We ran GGA-PBEsol on CsScH2P2O8 in P21/c and found that its volume is 12.8 Å³/atom. In experiments on it, the volume is 12.88 Å³/atom (295 K, diffraction). When ordered Zr2Ge0.5Si0.5 in I422 is calculated with r2SCAN meta-GGA, the volume is 19.7 Å³/atom. When PtAlSi in P4/nmm is calculated with optB86b-vdW, the volume is 16.6 Å³/atom. When Ni2IrSb6 in P-31m is calculated with r2SCAN meta-GGA, the volume is 21.6 Å³/atom. When ordered Mg0.25Cd0.25Zn0.5S in I-42m (+1.5% isotropic strain within the (001) plane) is calculated with PET-OMAD-S (machine-learned potential), the volume is 21.5 Å³/atom. We ran mBEEF on tantalum phosphide (TaP) in P-6m2 and found that its volume is 15.4 Å³/atom. When FeCo3Si2 (iron cobalt silicide) in C2/m (ordered, space group C2/m, 47% unlike pairs) is calculated with GGA-PBEsol, the volume is 10.5 Å³/atom. When ordered In0.5Al0.5P in I-42d is calculated with r2SCAN+rVV10, the volume is 22.7 Å³/atom. We ran r2SCAN meta-GGA on La2CuAu3Sn4 intermetallic in P-4m2 and found that its volume is 23.8 Å³/atom. When MgZnSn2Sb4 in I-4 is calculated with HSE06 hybrid DFT, the volume is 33.1 Å³/atom. We ran r2SCAN meta-GGA on HfPtAg in I4mm and found that its volume is 17.7 Å³/atom. When YCoAl5 intermetallic in P4/mmm (+3% uniaxial deformation along [100]) is calculated with MACE-MPA-0 (machine-learned potential), the volume is 17.5 Å³/atom. When V2MoW in Pmmm is calculated with r2SCAN meta-GGA, the volume is 14.5 Å³/atom. We ran GGA-PBEsol on YMoO3 in Pnma (-1.2% uniaxial strain along [001]) (remark: not the ground state; doubtful) and found that its volume is 11.5 Å³/atom. We ran r2SCAN+SOC on Hf5ZrGa2N2 in Amm2 and found that its volume is 16.4 Å³/atom. When ω-titanium (+2.4% uniaxial deformation along [1-100]) is calculated with GFN1-xTB (tight binding), the volume is 18.4 Å³/atom. Measurements on unstrained Ti (P63/mmc) find a volume of 17.64 Å³/atom (diffraction).